SevenNet-0+D3(BJ) (machine-learned potential) run on ordered Hf0.25Zr0.75Br2 (R3m) (remark: without LO-TO splitting) finished: highest phonon wavenumber at q = 0 (without LO–TO splitting) = 222 cm-1
r2SCAN run on In4ZrSc5 (P4/mmm) finished: shear modulus G = 41.5 GPa, tensile modulus = 105 GPa, Poisson ratio (ν) = 0.26, mass per unit volume = 5.69 g cm⁻³, bulk modulus B = 72.8 GPa, universal anisotropy index A^U = 1.1
HSE06 run on Bi2Ge2O7 (C2/m), at 12 GPa finished: theoretical smallest direct gap = 3.414 eV
HSE06 run on CrCdCs2Br6 (I4/mmm) finished: theoretical minimum vertical gap between the valence and conduction bands = 2.04 eV
r2SCAN run on Ga3ZnTi4(102) (Fmmm), Ga3ZnTi4-terminated, with Ga3ZnTi4 beneath finished: E_vac − E_F = 4.15 eV
r2SCAN run on Cd4As2Br3 (Pa-3) finished: a = 12.742 Å [measured: a = 12.625 Å (150 K, diffraction)]
HSE06 run on Na2AgAsO4 (Pmn21) finished: theoretical band gap = 3.29 eV
r2SCAN run on CuAl2-type Ta2Ni (I4/mcm), (103) surface, no spin finished: surface energy σ = 3.03 J m-2
r2SCAN run on BeCu2GeTe4(102) (I-4) (remark: from the mean of two faces 0.5 eV apart) finished: VBM depth below vacuum (semi-local functional) = 4.99 eV, surface electron affinity χ from a semilocal functional = 4.71 eV
r2SCAN run on Zr2GeSeS4 (P2_1/m) finished: theoretical band gap = 0.76 eV
r2SCAN run on SnZnOs4Ta2(112) (P4/mmm) finished: E_vac − E_F = 4.63 eV
HSE06 run on ordered Mg0.75Cd0.25Te (P-4m2) finished: frequency of the lowest Γ-point optical mode (negative values denote imaginary frequencies) = 38.56 cm-1
r2SCAN run on Hf6ZnN3 (P2_1/m) finished: Fermi-level DOS including spin-orbit effects = 0.45 per eV per atom, cohesive energy with SOC = 6.40 eV per atom
r2SCAN+rVV10 run on Be3ZnTe4(11-20) (R3m) finished: surface energy σ = 0.49 J m-2
r2SCAN run on La3Y13O24 (C2), at 600 K finished: lattice thermal conductivity (κ_l) along [100] = 4.1 W/(m K), κ_L,b = 4.0 W/(m K), κ_ph ∥ c = 4.2 W/(m K)
r2SCAN run on PtCaBa2O6 (Fm-3m) finished: R(450 nm) = 7 %, R(550 nm) = 7 %, R(633 nm) = 16 %, R(650 nm) = 20 %